Computed values

- B20 RuGe: DFT (r2SCAN) magnetic moment per atom 0.00 μB/atom
- tetragonal aluminum vanadate (AlVO4) [I-4], free holes: r2SCAN with spin–orbit coupling thermopower S with 1e+18 carriers/cm³ at 600 K 833 uV/K, thermopower S with 1e+19 carriers/cm³ at 600 K 635 uV/K, thermopower S with 1e+20 carriers/cm³ at 600 K 436 uV/K, thermopower S with 1e+21 carriers/cm³ at 600 K 238 uV/K
- D019 Ni3Sn, ε = +2.4% along [1-100], all other strain components zero: HSEsol+SOC mean density of states in a window of roughly ±0.2 eV centred on EF 0.324 states/eV per atom, E(ε) − E(0) 6.768 meV per atom, σ (uniaxial, tension positive) 7.160 GPa
- trigonal calcium gallium sulfide Ca2Ga2S5 [P-3m1]: r2SCAN+D3(BJ) lowest q = 0 optical phonon frequency ν_opt (minus sign if imaginary) 42.38 cm⁻¹
- monoclinic Sc5GeS5 [C2/m]: DFT (r2SCAN) highest phonon energy ħω_max 41 meV
- RaAuTeF [P4/nmm]: DFT-PBEsol lowest q = 0 optical phonon frequency ν_opt (minus sign if imaginary) -47.70 cm⁻¹
- monoclinic IrSbS4 [C2/m]: r2SCAN+rVV10 average Bader charge of Ir 0.64 e, average Bader charge of Sb 1.60 e, average Bader charge of S -0.56 e
- Ge(110) covered by RhGe: DFT (r2SCAN) specific interface energy γi 0.96 J/m2
- NaGaCl3Br [Cm], -3.6% uniaxial strain along [010]: PBE0 theoretical bandgap energy 6.05 eV
- orthorhombic La2TiO5: DFT (r2SCAN) mean atomic volume 15.5 Å^3/atom; vs experimental value: volume 15.47 Å³/atom (diffraction)
- (110)-oriented orthorhombic intermetallic Ca2Ir3Al9 surface [Cmcm], terminated by Al over CaIr2Al5: DFT (r2SCAN) direction-averaged surface stress (tensile positive) 2.3 N/m
- P-62m TaN(10-11) on P21/m ZrSe3(001): r2SCAN+rVV10 shortest film–substrate distance 2.59 angstrom, interfacial dipole shift -0.80 eV
- CuNbO3 [C2/m], interstitial O: r2SCAN with HSE06 band edges E_ZPL (electron capture, initial charge -1) 1.20 eV, Franck-Condon shift dFC for capture of an electron by a center of charge -1 0.49 eV, average phonon energy for electron capture in charge state -1 55 meV, lower bound on the Huang–Rhys factor S for electron capture in charge state -1 8.9, PL peak position for radiative electron capture by the -1 charge state 0.71 eV
- monoclinic intermetallic LaSc5 [Cm]: DFT (r2SCAN) La 5d orbital occupancy per atom 2.9, lanthanum 5d band centre (filled states only, Fermi level at zero) -1.20 eV, La 4f orbital occupancy per atom 0.1, lanthanum 4f band centre (filled states only, Fermi level at zero) -0.61 eV, Sc 3d orbital occupancy per atom 1.8, scandium 3d band centre (filled states only, Fermi level at zero) -0.85 eV
- trigonal cesium actinium uranium sulfide Cs3AcU2S9 [P-3m1]: r2SCAN+rVV10 Bader volume averaged over Cs sites 36.7 Å^3, Bader volume averaged over Ac sites 24.4 Å^3, Bader volume averaged over U sites 17.5 Å^3, Bader volume averaged over S sites 32.0 Å^3
- Ti5Al2C3 MAX phase: DFT (r2SCAN) a-axis resistivity at 300 K 11 μΩ-cm, resistivity parallel to c at 300 K 79 μΩ-cm